DFT results

With HSE06+D3, we obtain for monoclinic CaV2O6 (No. 12) a volume of 13.4 Å3/atom.
With r2SCAN, we obtain for cubic PdSi3P4 (No. 215) a volume of 18.3 Å3/atom.
Calculations on orthorhombic SrPdBi3 (No. 31) with r2SCAN+rVV10 yield a volume of 29.6 Å3/atom.
With HSE06, we obtain for orthorhombic BaPtAu4 (No. 65) (at 2 GPa) a volume of 21.2 Å3/atom.
With HSE06+D3(BJ), we obtain for 1T-PdSe2 (P-3m1) (at 2 GPa) a volume of 18.1 Å3/atom. Experimentally, PdSe2 (Pbca) at ambient pressure has a volume of 21.20 Å³/atom (diffraction).
Calculations on trigonal YMgRh2Ge2 (No. 164) with r2SCAN yield a volume of 17.4 Å3/atom.
Calculations on monoclinic Ti2NbSnS8 (No. 10) with r2SCAN+D3(BJ) yield a volume of 20.2 Å3/atom.
Calculations on trigonal Ba2CaS3 (No. 164) with LDA yield a volume of 27.8 Å3/atom.